First-principles data

Measurements on Li2Se (Fm-3m) find a volume of 18.05 Å³/atom (diffraction). GGA-PBE gives antifluorite Li2Se (Fm-3m) an average volume per atom of 18 Å³/atom. Experimentally, NaS2Y (R-3m) has a volume of 22.49 Å³/atom (302 K, diffraction). r²SCAN gives NaS2Y (R-3m, No. 166) an average volume per atom of 23 Å³/atom. r²SCAN predicts that CNNbZr (P4/mmm, No. 123) has an average volume per atom of 12 Å³/atom. r2SCAN+rVV10 gives Cs2ZrSnTe4 (Ama2) an average volume per atom of 41 Å³/atom. PET-OMAD-S+D3(BJ) (machine-learned potential) predicts that Al2PSb (P-4m2, No. 115) (at p = 1 GPa) has an average volume per atom of 23 Å³/atom. r2SCAN+rVV10 gives CuFe3Pt2 (Cmmm, No. 65) an average volume per atom of 13 Å³/atom. GGA-PBE predicts that N3Ta2 (P-4m2, No. 115) has an average volume per atom of 10 Å³/atom. r²SCAN predicts that CaNiSn (P4/nmm, No. 129) has an average volume per atom of 22 Å³/atom. r2SCAN+U gives KO5ScV3 (P2/m, No. 10) an average volume per atom of 11 Å³/atom. GGA-PBE predicts that CsOS2V (C2/m, No. 12) has an average volume per atom of 34 Å³/atom. r²SCAN predicts that BrF2IRa2 (P4mm, No. 99) has an average volume per atom of 30 Å³/atom. GGA-PBE predicts that GeMgN2 (R3m, No. 160) (under biaxial strain of -0.75% in the (0001) plane) has an average volume per atom of 12 Å³/atom. Experimentally, Cd2GeO4 (Pnma) has a volume of 13.54 Å³/atom (diffraction). r²SCAN gives Cd2GeO4 (I-42d, No. 122) an average volume per atom of 14 Å³/atom. Experiment gives unstrained Hf (P63/mmc) a volume of 22.35 Å³/atom (diffraction). GGA-PBEsol gives α-Hf (under biaxial strain of -1% in the (0001) plane) an average volume per atom of 21 Å³/atom. r²SCAN predicts that AgCs2F5 (P4/mmm, No. 123) has an average volume per atom of 23 Å³/atom. Experiment gives CdSe (P63mc) a volume of 28.05 Å³/atom (diffraction). PET-OMAD-S (machine-learned potential) gives zinc-blende CdSe (F-43m) an average volume per atom of 28 Å³/atom.